triclinic F9 V2 (P1) was studied in DFT-r2SCAN, where its atomic volume equals 12.9 Å3/atom.

Within DFT-PBEsol, rhombohedral ordered Sn0.5Ge0.5Te (R-3m) is found to have an atomic volume of 28.3 Å3/atom.

hexagonal Ag3 Ir1 (P-6m2) was studied in DFT-PBEsol, where its atomic volume equals 15.8 Å3/atom.

Within DFT-r2SCAN, Ti2MoRu (P4/mmm) is found to have an atomic volume of 15.0 Å3/atom.

Within DFT-r2SCAN, orthorhombic Fe1 P1 V1 (Pnma) is found to have an atomic volume of 11.3 Å3/atom.

Within DFT-PBE, W2MoN3 (P-6m2) is found to have an atomic volume of 10.4 Å3/atom.

orthorhombic La4 O4 Se3 (Amm2) was studied in r2SCANh, where its atomic volume equals 21.1 Å3/atom. Experiment gives it a volume of 21.19 Å³/atom (diffraction).

Within DFT-r2SCAN, triclinic B4 Re5 V3 (P1) is found to have an atomic volume of 11.1 Å3/atom.

tetragonal C3 Nb1 Ta2 (I4/mmm) was studied in RPBE, where its atomic volume equals 11.4 Å3/atom.

Within DFT-r2SCAN, hexagonal Cu1 Sc1 Si1 (P63/mmc) is found to have an atomic volume of 15.9 Å3/atom.

Within r2SCAN+rVV10, rhombohedral In1 S4 Sc2 Tl1 (R-3m) is found to have an atomic volume of 22.8 Å3/atom.

half-Heusler LiMgN was studied in DFT-PBEsol, where its atomic volume equals 10.2 Å3/atom.